First-principles data

Crystal, Space group, System, Method, Remark, Enthalpy of formation [eV/atom], experiment
C5La4Ru3, "C2/m, No. 12", -, r2SCAN, -, -0.27, -
MgP2, "Pna21, No. 33", -, r2SCAN, -, -0.48, -
hexagonal NiS, -, -, HSE06, -, -0.26, "formation enthalpy = -92.8 kJ/mol (NiAs type, 298 K)"
Sr2Pd3AlGe4, P-4m2, -, r2SCAN, -, -0.67, -
D022 VNi3, I4/mmm, -, revPBE+D3, -, -0.26, -
K2Pt, "Fm-3m, No. 225", -, PET-MAD-S 1.6 (machine-learned potential), -, -0.05, -
AuIn, "P63/mmc, No. 194", -, RPA@r2SCAN, -, -0.22, AuIn (phase not stated): formation enthalpy = -10.8 kcal/mol (298.15 K)
Lu0.5Bi1.5Ru2O7, "Fd-3m, No. 227", random substitutional alloy, r2SCAN, -, -1.53, -
Hf4Zr4In3, Immm, -, r2SCAN, -, -0.21, -
Y5Co2O12, P1, -, r2SCAN+U, -, -2.93, -
Al3Hf, "P4/mmm, No. 123", -, r2SCAN, -, -0.43, "Al3Hf (I4/mmm): formation enthalpy = -148 kJ/mol (at 300 K, by direct drop calorimetry)"
FePt3Ti, "C2/c, No. 15", -, r2SCAN, -, -0.68, -
SiSbTe3, R-3, -, rVV10, -, -0.10, -
Sc3Se2Si, "Immm, No. 71", -, r2SCAN, -, -1.54, -
BiLaO4Zn, "P212121, No. 19", -, r2SCAN+rVV10, -, -2.23, -
CaGa2IrRh, "P4/nmm, No. 129", -, r2SCAN, -, -0.72, -
BaCl8Pb3, "I4/mmm, No. 139", -, r2SCAN+rVV10, -, -1.82, -
NbIrSn, F-43m, -, HSE06, doubtful: it includes the strain energy of another functional's geometry, -0.75, -
AgCoRuF6, P-31c, -, r2SCAN+U, -, -1.85, -
LaPd4In6, P-6m2, -, r2SCAN, -, -0.64, -
Hg4CdS3Se2, I4mm, -, r2SCAN, -, -0.20, -
C2Ga4SSe, "I-4, No. 82", -, r2SCAN, -, -0.24, -
AsAu2Ca2P, "P3m1, No. 156", -, HSE06, doubtful, -0.93, -
Li2PdSi, "P42/mmc, No. 131", -, r2SCAN, -, -0.52, -